Measurements on YAl3(BO3)4 (R32) find an optical gap of 7.5 eV (ultraviolet transmission cutoff). When huntite-type yttrium aluminium borate is calculated with HSE06, the theoretical direct gap E_g^dir is 7.42 eV.

When strontium nitride fluoride (I41/amd) is calculated with HSE06, the theoretical direct gap E_g^dir is 2.09 eV and the theoretical band-gap energy (incl. SOC) is 2.00 eV.

Experiment gives TeO2 (alpha-TeO2 (paratellurite), P41212) a smallest direct gap of 3.79 eV (powder, diffuse reflectance spectroscopy). Experiment gives TeO2 (α, P41212) an optical gap of 3.75 eV. When tellurium(IV) oxide (Ima2) is calculated with HSE06, the theoretical direct gap E_g^dir is 4.03 eV, the theoretical band-gap energy (incl. SOC) is 3.78 eV and the theoretical lowest direct energy gap with spin–orbit effects is 3.91 eV.

We ran r2SCAN on Li4RhSiO6 (C2) and found that its theoretical direct gap E_g^dir is 0.05 eV.

When RaCo(SO4)2 (P-1) is calculated with HSE06, the theoretical direct gap E_g^dir is 4.98 eV and the theoretical band-gap energy (incl. SOC) is 4.96 eV.

When Sc2OS2 (Immm) is calculated with HSE06, the theoretical direct gap E_g^dir is 1.42 eV, the mass per unit volume is 3.23 g/cm³ and the energy relative to competing phases is 242 meV/atom.

We ran HSE06 on PbPdTeO6 (P-31c) and found that its theoretical direct gap E_g^dir is 2.66 eV, its theoretical band-gap energy (incl. SOC) is 2.22 eV and its theoretical lowest direct energy gap with spin–orbit effects is 2.61 eV.

We ran r2SCAN on Rb2LaGdO4 (P-3m1) and found that its theoretical direct gap E_g^dir is 4.03 eV.

We ran r2SCAN+rVV10 on CsKWSe4 (P21/m) and found that its theoretical direct gap E_g^dir is 1.76 eV and its theoretical band-gap energy (incl. SOC) is 1.70 eV.

We ran HSE06 on Rb3Bi2UTe6 (C2/m) and found that its theoretical direct gap E_g^dir is 1.52 eV.

When tetrathallium mercury hexaiodide (P4/mnc) is calculated with HSE06, the theoretical direct gap E_g^dir is 1.76 eV, the theoretical band-gap energy (incl. SOC) is 1.66 eV and the theoretical lowest direct energy gap with spin–orbit effects is 1.66 eV.

When LiAm(CO3)2 (C2/c) is calculated with r2SCAN, the theoretical direct gap E_g^dir is 0.64 eV and the theoretical band-gap energy (incl. SOC) is 0.50 eV.

We ran HSE06 on Li6CdGe3Te2Se4S4 (C2) and found that its theoretical direct gap E_g^dir is 2.76 eV and its theoretical band-gap energy (incl. SOC) is 2.60 eV.

We ran HSE06 on CdTeBr6 (C2/m) and found that its theoretical direct gap E_g^dir is 2.87 eV, its theoretical band-gap energy (incl. SOC) is 2.47 eV and its theoretical lowest direct energy gap with spin–orbit effects is 2.66 eV.

When Fr2Rh3Se4 (Fmmm) is calculated with r2SCAN+rVV10, the theoretical direct gap E_g^dir is 0.76 eV and the theoretical band-gap energy (incl. SOC) is 0.56 eV.

When dimagnesium diborate (P-1) is calculated with HSE06, the theoretical direct gap E_g^dir is 7.26 eV.